KTi(HPO4)(PO4) [Pc] was studied in r2SCAN+U, where its volume equals 13 Å³ per atom.

Experiment gives SrGeP2O8 (C2/c) a volume of 12.17 Å³/atom (293 K, diffraction). Within DFT (r2SCAN), SrGeP2O8 [C2/m] is found to have a volume of 12 Å³ per atom.

Ti2Re [I4/mmm] was studied in DFT (r2SCAN), where its volume equals 16 Å³ per atom.

Within MS0, Pb2SiGe3 [P3m1] is found to have a volume of 28 Å³ per atom.

HfNiCuIn [P-3m1] was studied in DFT (r2SCAN), where its volume equals 16 Å³ per atom.

Pd7CuAu [Cm] was studied in hybrid DFT (HSE06), where its volume equals 15 Å³ per atom.

Mg2CdZnS4 [P-42m] was studied in DFT-PBEsol, where its volume equals 22 Å³ per atom.

Fe2Co [P-3m1] was studied in DFT (r2SCAN), where its volume equals 11 Å³ per atom.